DFT results

MgPdGa5 [P4/mmm]; DFT (r2SCAN); field gradient Vzz (Mg): -0.30 ×10²¹ V/m²; field gradient's asymmetry (Mg): 0.00; quadrupole coupling size (Mg): 1.45 MHz; highest NQR line (Mg): 0.435 MHz
Sc2SbBr2 [P-3m1], (0001) surface; DFT-PBEsol; surface energy: 0.0 J/m2
B-O5Ta2, Co_i; hybrid DFT (HSE06) (remark: further charges may be stable); emission width at 300 K (hole capture at charge +1): 0.68 eV
Al4CuNi2 [R-3m]; SOGGA; computed band gap: 0.0 eV
Bi7F11O5 [C2], r2SCAN-optimized structure; r2SCANh; computed band gap: 5.3 eV; vs experiment: band gap 4.05 eV (UV-vis diffuse reflectance)
Ca4O9Ta2 [P6_3/m]; hybrid DFT (HSE06); computed band gap: 6.2 eV
CrF4 [C2/c]; r2SCAN+U+rVV10; rms displacement along one axis at 0 K (Cr): 0.040 Å; rms displacement along one axis at 0 K (F): 0.064 Å
CuLaSb2 [P4/nmm]; anisotropic Eliashberg theory in r2SCAN; superconducting temperature by anisotropic Eliashberg theory in r2SCAN: 2.0 K; vs experiment: superconducting temperature 1 K (by resistivity, magnetisation and heat capacity, on a single crystal)
Al2Mg3Se6 [R3], calculated at 300 K; r2SCAN+rVV10; frequency below which heat is carried (50%): 34 cm-1; frequency below which heat is carried (90%): 102 cm-1
Ga2Ni6Zr3 [Im-3m]; DFT (r2SCAN) (remark: metallic, and in good metals electrons carry most of the heat); bulk over shear modulus: 2.10; longitudinal sound speed: 5.69 km/s; transverse sound speed: 3.07 km/s; mean sound speed: 3.43 km/s; Debye temperature: 422 K; minimum lattice thermal conductivity: 1.1 W/(m K)
Fe2MnSn3 [Cmmm]; DFT (r2SCAN); rms displacement along one axis at 298 K (Mn): 0.075 Å; rms displacement along one axis at 298 K (Fe): 0.075 Å; rms displacement along one axis at 298 K (Sn): 0.086 Å
NiAs-type RhTe; DFT (r2SCAN); plasma energy (a): 5.2 eV; plasma energy (c): 6.7 eV
VBiO3 [Pnma]; PBE+U; largest spin moment on one atom: 1.900 μB
monolayer ZrS2 on Sb(01-12); r2SCAN+rVV10; unrelaxed work of separation: 0.367 J/m²; work function of the contact: 4.409 eV
BCLi [P-6m2]; r2SCAN+rVV10; bulk modulus: 160 GPa
ZnNiTiO4 [Imma]; r2SCAN+U; mean Bader basin volume (Zn): 10.7 Å³; mean Bader basin volume (Ni): 8.6 Å³; mean Bader basin volume (Ti): 6.8 Å³; mean Bader basin volume (O): 12.0 Å³
Ca3Ge4Rh4 [I-43m]; DFT (r2SCAN); field gradient Vzz (Ca): -6.22 ×10²¹ V/m²; field gradient's asymmetry (Ca): 0.00; quadrupole coupling size (Ca): 6.13 MHz; highest NQR line (Ca): 1.31 MHz; field gradient Vzz (Rh): -2.52 ×10²¹ V/m²; field gradient's asymmetry (Rh): 0.00
FeNaO8W2 [P2/c]; r2SCAN+U; largest atomic moment: 3.96 μB; magnetisation: 0.00 T; lead of parallel spins over the best other order: -1 meV per magnetic atom; vs experiment: ordered moment 4.5 μB (single crystal, for Fe, 1.6 K, single-crystal neutron diffraction)
Pd3AgZn4 [Pmmm]; DFT (r2SCAN); reflectance (450 nm): 50 %; reflectance (550 nm): 63 %; reflectance (633 nm): 76 %; reflectance (650 nm): 78 %
CuO [P4_2/mmc]; DFT (r2SCAN); volume: 11 Å³/atom; vs experiment: CuO (C2/c): volume 9.85 Å³/atom (diffraction)
AgGa2Zn4 [P1]; DFT (r2SCAN); electrons per atom (filled shells, Ag 4d): 9.8; band centre from the Fermi level (filled shells, Ag 4d): -5.43 eV; electrons per atom (filled shells, Zn 3d): 10; band centre from the Fermi level (filled shells, Zn 3d): -7.87 eV; electrons per atom (filled shells, Ga 4s): 1.5; band centre from the Fermi level (filled shells, Ga 4s): -6.37 eV
Ga4LaPt6 [P-6m2]; DFT (r2SCAN); bulk modulus: 175 GPa
Ag5F8La [I-4m2], holes; r2SCAN + spin-orbit coupling (remark: The undoped crystal's own electrons and holes change the coefficient by 10 μV/K or more up to 10¹⁹ per cm³ at 900 K, and the second set's often at heavier doping and lower temperature too. Those values hang on the gap, and on giving electrons and holes the same relaxation time. r2SCAN usually makes a gap too narrow. HSE06 gives these bands a gap of 2.62 eV; The holes are so heavy that they may hop rather than move in bands, which the calculation assumes); highest power factor over relaxation time (300 K): 9.0 ×10¹⁰ W/(m K² s); highest power factor over relaxation time (600 K): 8.1 ×10¹⁰ W/(m K² s); highest power factor over relaxation time (900 K): 7.5 ×10¹⁰ W/(m K² s)
CaZr4(PO4)6 [R-3]; DFT (r2SCAN); energy above hull: 0.0 meV/atom; cohesive energy: 6.26 eV/atom; density: 3.16 g/cm³